We ran r2SCAN on gamma1-Cr5Al8 and found that its average volume per atom is 14.6 Å³/atom. In experiments on Cr5Al8 (R3m), the volume is 14.25 Å³/atom (diffraction).
We ran r2SCAN on ScGaN2 (space group P2/m) (+1.2% biaxial strain in the (100) plane) and found that its average volume per atom is 10.6 Å³/atom.
We ran r2SCAN on a random alloy of MgWxMo1−xO4 (x = 0.25) (space group P2/c, monoclinic) and found that its average volume per atom is 10.9 Å³/atom.
When cubic TiAg2Al (space group Fm-3m, cubic) is calculated with LDA, the average volume per atom is 15.6 Å³/atom.
When Y3Au2Al9 (space group Immm) is calculated with r2SCAN, the average volume per atom is 19.1 Å³/atom.
When cubic HfTiMoRh (space group F-43m, cubic) is calculated with r2SCAN, the average volume per atom is 16.2 Å³/atom.
We ran HSE06+D3(BJ) on TiBi4 (space group Ibam) and found that its average volume per atom is 26.1 Å³/atom.
When tetragonal Sr2MgBN3 (space group P4/mmm, tetragonal) is calculated with vdW-DF3-opt2, the average volume per atom is 15.7 Å³/atom.